Computed values

Formula & Symmetry & Method & Result & experiment \\
\hline
SrSn2Cl6 (strontium tin chloride) & Pnma, No. 62 & HSE06 & calculated Eg (direct) 4.21 eV & - \\
AuIrTeBr2 & C2/m, No. 12 & r2SCAN+rVV10 & calculated Eg (direct) 1.44 eV & - \\
Zn2SiS4 & I-4, No. 82 & HSE06 & calculated Eg (direct) 3.97 eV; ρ 3.34 g/cc; ΔE vs. competing phases 43 meV atom⁻¹ & - \\
LiAlI4 & Pc & HSE06 & calculated Eg (direct) 4.53 eV & - \\
K2Ag4Se3 (potassium silver selenide) & C2/m, No. 12 & HSE06 & calculated Eg (direct) 0.75 eV; ρ 5.36 g/cc; ΔE vs. competing phases -9 meV atom⁻¹ & - \\
Li2TiS3 (lithium titanium sulfide) & C2/c, No. 15 & HSE06 & calculated Eg (direct) 1.36 eV & - \\
CuF4 (copper fluoride) & Fdd2, No. 43 & r²SCAN & calculated Eg (direct) 0.51 eV & - \\
SbPO4 & P21/m, No. 11 & HSE06 & calculated Eg (direct) 5.82 eV & - \\
NbTe4I & P-1, No. 2 & HSE06 & calculated Eg (direct) 0.79 eV & - \\
KYCd2Te4 (potassium yttrium cadmium telluride) & C2/m, No. 12 & HSEsol & calculated Eg (direct) 2.42 eV; ρ 5.08 g/cc; ΔE vs. competing phases 69 meV atom⁻¹ & - \\
magnesiochromite (MgCr2O4) & - & GGA-PBE & calculated Eg (direct) 1.77 eV & MgCr2O4 (Fd-3m): band gap 3.1 eV (nanostructure) \\
Cs2Ag2La2BrCl9 & C2, No. 5 & r²SCAN & calculated Eg (direct) 3.65 eV & - \\